Simulation summary

At the HSE06@PBE level, antifluorite Na₂Te shows a calculated band gap of 2.82 eV.
At the PBEsol level, BiGa₅Ba₅ (space group No. 187) shows a logarithmic mean energy of the phonons that couple of 9.3 meV and a product of λ and the phonons' mean square energy of 33 meV².
At the HSE06 level, BiTeCl (space group No. 156) shows a calculated least direct gap of 1.92 eV. In the lab, BiTeCl (polar hexagonal layered, P63mc) shows a band gap of 0.7 eV (optical spectroscopy).
According to PBEsol, WHfN2 (space group P-6m2) has a lowest optical phonon at the zone centre (negative if imaginary) of 130.4 cm⁻¹.
At the PET-MAD-S 1.6 (machine-learned potential) level, orthorhombic NiGe(001) (space group No. 62) (t_film = 11.5 Å) shows a surface energy of 1.51 J/m².
According to PET-MAD, by classical dynamics at 300 K, Ir₂ThSi₂ (space group No. 129) (temperature: 1200) has a linear thermal expansion at 300 K in dynamics under a universal potential of 8.0 10⁻⁶/K.
At the an independent-particle absorption spectrum (r2SCAN+rVV10, shifted to HSE06's gap) level, WSnO₄ (space group No. 15) shows a birefringence at 589 nm of 0.249, a refractive index at 589 nm of 2.48 and a calculated height of the onset of absorption above the band gap of 0.12 eV.
According to PBEsol+D3(BJ), As_Ge (site 2 of 6) in ordered Si₀.₅Ge₀.₅ (space group No. 156) (1/18 substitution) (remark: doubtful: it includes the strain energy of another functional's geometry) has a substitution energy of 0.57 eV.
According to SevenNet-l3i5+D3(BJ) (machine-learned potential), a 2D sheet of CuHFCl (space group No. 160) (thickness of 4 layers) has a cleavage energy of 0.59 J/m².
At the PBE level, the NC–Si–Si(NH)–CH₃ dimer-terminated surface shows a strain and crowding energy of 1.12 eV per dimer and an ionisation energy of 5.60 eV.
At the PBEsol level, TiNbRu2 (space group Fm-3m) (at 10 GPa) shows a lattice constant a of 6.109 Å, a density of 9.988 g/cm³, a mean distance to the nearest neighbour of 2.645 Å, a shortest distance from Nb to its first shell of neighbours of 2.645 Å, a longest distance from Nb to its first shell of neighbours of 2.645 Å and a change in volume of -3.695 %.
According to HSE06, YLaO₂Te (space group No. 129) has a calculated least direct gap of 2.88 eV.
At the PBEsol level, w-BN (space group No. 186) (at p = 3 GPa) shows a lattice constant a of 2.536 Å, a lattice constant c of 4.195 Å, a density of 3.528 g/cm³, a mean distance to the nearest neighbour of 1.556 Å, a shortest distance from N to its first shell of neighbours of 1.556 Å and a longest distance from N to its first shell of neighbours of 1.571 Å. As measured, BN (wurtzite (B4), P63mc) at ambient pressure has a = 2.55, c = 4.215 Å (X-ray powder diffraction). As measured, BN (wurtzite, P63mc) at ambient pressure has a density of 3.48 g/cm³ (300 K).
At the PBEsol level, VCu₂CsSe₄ (space group No. 40) shows a net moment of 0.00 μB per atom.
At the HSE06 level, tetragonal PtS (-2.25% [001] uniaxial strain, lateral dimensions fixed) shows a calculated smallest direct gap of 2.019 eV. As measured, unstrained PtS (tetragonal, B17, P42/mmc) has an optical gap of 0.8 eV (polycrystal).
At the r²SCAN level, Ti₂LiO₂ (space group No. 166) shows a net moment of 0.00 μB per atom.
According to r²SCAN, NiGdSi (space group No. 187) has a largest atomic moment of 7.12 μB, a magnetisation of 1.54 T, a size of the spin polarisation at Fermi level of 4 % and a lead of parallel spins over the best other order of 15 meV per magnetic atom.
According to r²SCAN, Ba₂N (space group No. 166) has a lattice constant a of 4.013 Å, a lattice constant c of 22.95 Å, a density of 4.492 g/cm³, a mean distance to the nearest neighbour of 2.754 Å, a shortest distance from N to its first shell of neighbours of 2.754 Å and a longest distance from N to its first shell of neighbours of 2.754 Å. Experiment gives it a = 4.029, c = 22.425 Å (293 K, diffraction).
According to PBE, a neutral Nb vacancy (site 2 of 2) in Ta2Nb3N5 (space group P-6m2) (40-atom cell, from the pure elements) has a defect formation energy of 3.55 eV.
At the spin-polarised G0W0 from HSE06 (with PBE+U's spin-orbit coupling added) level, perovskite MnRbF₃ (space group No. 221) (start: HSE06) shows a band gap by G0W0 from HSE06 with spin-orbit coupling of 7.83 eV, a splitting of the conduction edge between the spins by G0W0 from HSE06 with spin-orbit coupling of 0.00 eV and a margin from the conduction edge up to the lowest empty d level by G0W0 from HSE06 with spin-orbit coupling of 2.60 eV.
At the r2SCAN+rVV10 level, Na2AuBi (space group Cmcm) shows a net moment of 0.00 μB per atom.
At the r²SCAN level, HfLi₂O₃ (space group No. 15) shows a net moment of 0.00 μB per atom.
According to the study of a defect (r2SCAN, against HSE06's band edges, with one trapped carrier's self-interaction removed), Na_Ca in Ca₃S₂F₂ (space group No. 166) has a defect's formation energy in mid-gap, under the growth that favours it of -0.55 eV.
According to PBEsol, La₄P₃Se (space group No. 221) has a calculated band gap of 0.00 eV.
According to PBEsol, AlB2-type TaB2 (space group P6/mmm) has a bulk modulus of 320 GPa. In the lab, it shows a bulk modulus of 336.3 GPa (AlB2-type hexagonal, powder, equation of state from high-pressure X-ray diffraction).
At the r2SCAN+D4 level, C2Se2Cl4 (space group C2/m) shows a net moment of 0.00 μB per atom.
At the r²SCAN level, ReAsBr (space group No. 216) shows a density of 8.91 g/cm³, an energy above competing phases of 104 meV/atom and a cohesive energy of 4.08 eV/atom.
At the HSE06 level, NdPS (space group No. 62) (remark: 4f levels left out) shows a calculated least direct gap of 1.21 eV.
According to r²SCAN, interstitial H in D023 HfAl3 (space group I4/mmm) has a binding energy of one added H atom of -0.44 eV, a volume that one added H atom takes up of 1.9 Å³ and a change of the cell's net moment with one H atom added of 0.00 μB.
At the r²SCAN level, PbKF₃ (space group No. 161) shows a largest coupling of a longitudinal thickness vibration of 17.5 %, a largest longitudinal piezoelectric strain coefficient of 55.6 pC/N, a largest longitudinal piezoelectric stress coefficient of 1.01 C/m², a largest transverse coefficient e31,f of a clamped film of 1.13 C/m², a largest longitudinal piezoelectric voltage coefficient of 295.4 mV m/N and a largest harvesting figure e31,f²/ε of 9.9 GPa.
At the r²SCAN level, Pt₂ErB (space group No. 180) (remark: 4f moments left out) shows a net moment of 0.00 μB per atom.
At the r²SCAN level, Na5V4O8 (space group P-3m1) shows a volume of 11.3 Å³ per atom.